CuBS2 (space group I-42d) was studied in HSE06 with spin-orbit coupling where it matters, at 300 K, where its density-of-states mass of the holes in HSE06 equals 0.89 mₑ.
Within r2SCAN meta-GGA, PdTiHf2 (space group P4/mmm, no. 123) is found to have a volume of 18.9 Å³ per atom.
Within r2SCAN meta-GGA, PdTeI (space group P42/mmc, no. 131) is found to have a superconducting gap of 0.16 meV, a gap spread of 110 %, a London penetration depth of 63 nm, a coherence length of 680 nm, a Sommerfeld coefficient with phonon enhancement of 2.8 mJ/(K² mol of formula units) and a states of both spins at Fermi level of 0.25 per eV per atom.
A vacant Se site (VSe) in Al2BiSe4 (space group P4/nnc, no. 126) (in the growth that favours it most) was studied in r²SCAN+rVV10 with HSE06 band edges, where its formation energy with Fermi level at valence band top (charge +2) equals -0.44 eV, its formation energy with Fermi level at valence band top (charge +1) equals 1.27 eV, its formation energy with Fermi level at valence band top (charge 0) equals 2.35 eV, its formation energy with Fermi level at valence band top (charge -1) equals 4.45 eV, its formation energy with Fermi level at valence band top (charge -2) equals 5.90 eV and its formation energy with Fermi level at valence band top (charge -3) equals 8.33 eV.
Within r2SCAN meta-GGA, Pt2Ta (space group Immm, no. 71) is found to have a density of 20.03 g/cm³, an energy above competing phases of 18 meV/atom, a cohesive energy of 7.20 eV/atom and a states at Fermi level of 0.50 per eV per atom.
NaBa2Nb5O15 (space group P4bm) was studied in r2SCAN meta-GGA, where its electron density of states mass equals 4.0 m_e, its effective density of conduction states at 300 K equals 2e+20 per cm³, its distance to the next conduction band equals 0.04 eV, its hole mass equals 2.6 m_e, its hole density of states mass equals 7.1 m_e and its effective density of valence states at 300 K equals 4.8e+20 per cm³.
gamma-silicon nitride (+1.5% uniaxial strain along [111]) was studied in HSE06 hybrid DFT, where its calculated band gap equals 4.64 eV. As measured, unstrained Si3N4 (cubic spinel, Fd-3m) has a band gap of 4.8 eV (powder, soft X-ray absorption and emission spectroscopy).
Ga2Ni9Ge (space group P4/mmm, no. 123) was studied in r2SCAN meta-GGA, where its absorption of a small sphere in water (400 to 700 nm) equals 17 μm²/μm³ and its absorption of a small sphere in water (700 to 1350 nm) equals 2.6 μm²/μm³.
Lu4N3 (space group I4/mmm) (on the lattice of Y4N3) was studied in optB88-vdW, where its calculated band gap equals 0.00 eV.
Within PET-MAD-S 1.6 (machine-learned potential), ScPS2 (space group Cm, no. 8) is found to have a volume of 23.8 Å³ per atom.
The (010) facet of Y5TeSe5 (space group C2/m, no. 12) (8.6 Å film) was studied in DFT-LDA, where its density of states within about 0.2 eV of the Fermi level equals 0.379 states/eV per atom.
Within r²SCAN + spin-orbit coupling, ZnCdSe2 (space group P3m1, no. 156) is found to have a undoped Seebeck coefficient with scattering by density of states (600 K) of -971 μV/K and a undoped Seebeck coefficient with scattering by density of states (900 K) of -648 μV/K.
In3Au2Pd2 (space group Cmmm, no. 65) was studied in r2SCAN meta-GGA, where its unscreened plasma energy of free electrons equals 6.91 eV, its least unscreened plasma energy over polarisations equals 6.20 eV, its lowest plasmon equals 11.00 eV, its plasmonic quality −ε1/ε2 at 633 nm equals 1.0, its sunlight absorbed by an opaque piece equals 26 % and its daylight through a 10 nm film equals 35 %.
Al2CoTa6 (space group P-62m, no. 189) was studied in r2SCAN meta-GGA (remark: metallic, and in good metals electrons carry most of the heat), where its bulk over shear modulus equals 2.02, its longitudinal sound speed equals 5.03 km/s, its transverse sound speed equals 2.75 km/s, its mean sound speed equals 3.06 km/s, its Debye temperature equals 357 K and its minimum lattice thermal conductivity equals 0.90 W/(m K).
NiFeTi2 (space group P4/mmm, no. 123) was studied in r2SCAN meta-GGA, where its site moments (Ti) equals -0.47 μB, its site moments (Fe) equals 1.63 μB and its site moments (Ni) equals 0.14 μB.
Within DFT-LDA, MgNi3C (space group Pm-3m) is found to have a spin moment of Ni of 0.00 μB.
Within GFN1-xTB (tight binding), CV2 (space group P-3m1) (-1.2% uniaxial strain along [11-20]) is found to have a lowest optical phonon at the zone centre (negative if imaginary) of 147.9 cm⁻¹.
InCuLa2S5 (space group Cmc21, no. 36) was studied in r2SCAN meta-GGA, where its energy above hull equals 40 meV/atom, its cohesive energy equals 4.87 eV/atom and its density equals 5.29 g/cm³.
PuRa3Se7 (space group Imm2, no. 44) was studied in r²SCAN+rVV10, where its distance to the next valence band of its spin equals 0.05 eV.
Within r²SCAN+U, NiHgAgF6 (space group C2/c, no. 15) is found to have an electron density of states mass of 6.4 m_e, an effective density of conduction states at 300 K of 4e+20 per cm³, a distance to the next conduction band of its spin of 0.13 eV, a hole mass of 6.9 m_e, a hole density of states mass of 5.0 m_e and an effective density of valence states at 300 K of 2.8e+20 per cm³.
Within r2SCAN meta-GGA, RuCoFeCr (space group I-4m2, no. 119) (1 + 1 superlattice) (remark: doubtful) is found to have a volume of 12.6 Å³ per atom.
NbCs2Br6 (space group Fm-3m, no. 225) was studied in r²SCAN+rVV10 shifted to the HSE06 gap, where its direct absorption at 589 nm equals 0.00 per μm and its efficiency of an ideal solar cell 0.5 μm thick by direct absorption equals 9.2 %.
2H-CuAlO2 (space group P63/mmc) was studied in r²SCAN+U, where its net magnetic moment equals 0.00 μB per atom.
Interstitial Cl (Cl_i) in a-La0.1818Si0.1818O0.6364 (mean over sites) was studied in r2SCAN meta-GGA (remark: the same calculation in HSE06 failed its lab check; a learned potential made the glass), where its transition level above valence band (+1/0) equals 0.87 eV, its transition level above valence band (0/-1) equals 0.36 eV and its transition level above valence band (+1/-1) equals 0.61 eV.
La4PdGe (space group Pmmn) was studied in r2SCAN meta-GGA, where its width of hyperbolic range equals 0.00 eV and its mean interband ε2 from 800 to 2500 nm equals 45.
Within the study of adsorption in BEEF-vdW (on RPBE's structures), the (111) surface of L12 HfPt3 (space group Pm-3m) (slab: large) is found to have a spread of the adsorption energy of C over BEEF-vdW's ensemble of 0.50 eV, a spread of the adsorption energy of O over BEEF-vdW's ensemble of 0.16 eV and a spread of the adsorption energy of C less that of O over BEEF-vdW's ensemble of 0.55 eV.
SnZr2Sc (space group P4/mmm, no. 123) was studied in r2SCAN meta-GGA, where its interband ε2 (0.5 eV) equals 80, its interband ε2 (0.75 eV) equals 63, its interband ε2 (1 eV) equals 49, its interband ε2 (1.25 eV) equals 32, its interband ε2 (1.5 eV) equals 20 and its interband ε2 (2 eV) equals 13.
Within r2SCAN meta-GGA, Mn2CrGeC (space group I4/mcm, no. 140) is found to have a log moment slope with log volume of 1.79 and a hydrostatic bulk modulus of 113 GPa.
Within r2SCAN meta-GGA, Sc2RuGe2 (space group C2/m) is found to have a unscreened plasma energy of free electrons of 1.98 eV, a least unscreened plasma energy over polarisations of 1.60 eV, a lowest plasmon of 17.35 eV, a sunlight absorbed by an opaque piece of 50 %, a daylight through a 10 nm film of 27 % and a width of hyperbolic range of 0.00 eV.
hexagonal monocalcium aluminate was studied in r2SCAN meta-GGA, where its shear modulus equals 46.3 GPa, its Young's modulus equals 118 GPa, its Poisson ratio equals 0.27, its density equals 2.94 g/cm³, its hydrostatic bulk modulus equals 81.2 GPa and its universal anisotropy index equals 0.21. As measured, CaAl2O4 (P21/c) has a density of 2.98 g/cm³.
A defect pair of Sr at the Hf position and Y at the Hf position (SrHf–YHf) in monoclinic hafnia was studied in HSE06 hybrid DFT, where its binding energy (positive if they attract) (Fermi level at mid-gap) equals -0.35 eV and its binding energy (positive if they attract) (Fermi level at the conduction band's bottom) equals -0.35 eV.
Positive charge carriers (holes) in zirconium triselenide (space group P21/m, no. 11) was studied in HSE06 + spin-orbit coupling, where its highest power factor over relaxation time (300 K) equals 7.6 ×10¹⁰ W/(m K² s), its highest power factor over relaxation time (600 K) equals 17 ×10¹⁰ W/(m K² s) and its highest power factor over relaxation time (900 K) equals 28 ×10¹⁰ W/(m K² s).